Simulation summary

Sr₂O(CO₃) in Amm2
functional: DFT (r2SCAN)
total magnetic moment per atom: 0.00 μB/atom

CsB₂F₇ in P-1
functional: DFT (PBEsol)
total magnetic moment per atom: 0.00 μB/atom

Mg₈H₁₅F in Cm
functional: r2SCAN, on the structure from HSE06
optical relative permittivity at the r²SCAN level: 2.43

PaTe in R-3m
functional: DFT (r2SCAN)
calculated density: 9.90 g cm⁻³
cohesive energy: 5.11 eV/atom
density of states at the Fermi energy: 0.993 per eV per atom

NaCaCrF6 in P312
functional: r2SCAN+U
remark: the magnetic order is undecided
largest atom-resolved magnetic moment: 2.42 μ_B
saturation magnetic polarisation J_s: 0.29 T
energy by which FM order is favored over the best competing order: 0.0 meV per magnetic atom

SrBeAsH in P3m1
functional: hybrid DFT (HSE06)
calculated bandgap energy: 2.18 eV

SrCaN in R3m, pair: Ca Sr
functional: a learned potential
lowest antisite-pair formation energy from a machine-learning interatomic potential: -0.11 eV
ΔE of the lowest-energy competing ordering in a small cell (machine-learning potential): -14 meV/atom

hexagonal diamond Si
functional: DFT (PBEsol)
min. optical phonon freq. at Γ (imag. as negative): 93.62 cm^-1

Ti₂O₃F in P4/mmm
functional: DFT (PBEsol)
atomic volume: 10.4 Å³/atom

AcNbO₄ in I4₁/a, temperature: 600
functional: Boltzmann equation in PBEsol
average κ_L (PBEsol, 600 K): 1.80 W/(m K)

Tl3TaSe4 in I-43m
functional: r2SCAN+rVV10
compression modulus: 26 GPa

CrSeBr in I4₁md
functional: DFT (PBE)
atomic volume: 24.0 Å³/atom

ZrZnGaAl in Pmmm
functional: phonons alone in r2SCAN, at 300 K
electron mean free path λ at 300 K (r2SCAN): 21.8 nm

LaHg₂ in P6/mmm
functional: DFT (PBEsol)
remark: without LO-TO splitting
highest-frequency Γ mode without LO–TO splitting: 120 cm^-1

TiAl₃ in Cmmm
functional: DFT (PBEsol)
calculated density: 3.362 g cm⁻³
average nearest-neighbor distance: 2.731 Å
a-axis lattice constant: 5.462 Å
unit cell dimension b: 8.198 Å
c-axis length: 2.842 Å
⟨d_NN⟩ (Ti site, 12-fold coordination): 2.824 Å
measured: TiAl3 (I4/mmm): density = 3.4 g/cm³

montroydite (HgO)
functional: DFT (PBEsol)
formation energy per atom: -0.36 eV/atom
measured: formation enthalpy = -90.71 kJ/mol (red, 298 K)

La₂CCl₂ in R-3m
functional: r2SCAN+D4
calculated density: 4.53 g cm⁻³

MgZrRu₂ in Fm-3m
functional: r2SCAN+rVV10
formation energy per atom: -0.30 eV/atom

Ta₂Pt₂GaAl in R3m
functional: hybrid DFT (HSE06)
atomic volume: 18.1 Å³/atom

V₄NiZnB₄ in Pmm2
functional: DFT (r2SCAN)
calculated density: 6.44 g cm⁻³
E_compound − E_competing phases: 106 meV/atom
cohesive energy: 5.64 eV/atom
density of states at the Fermi energy: 0.55 per eV per atom

Ba₃HfS₅ in P4/mmm
functional: r2SCAN+rVV10
calculated density: 4.76 g cm⁻³
E_compound − E_competing phases: 48 meV/atom
cohesive energy: 5.46 eV/atom

Tl₂UO₄ in P-3m1
functional: r2SCAN+rVV10
total magnetic moment per atom: 0.00 μB/atom

MgZn3Te4 in I-42m
functional: r2SCAN+rVV10
formation energy per atom: -0.64 eV/atom

sphalerite-type CdSe, under biaxial strain of +0.5% in the (001) plane
functional: DFT (PBE)
atomic volume: 29.5 Å³/atom
measured: unstrained CdSe (P63mc): volume = 28.05 Å³/atom (diffraction)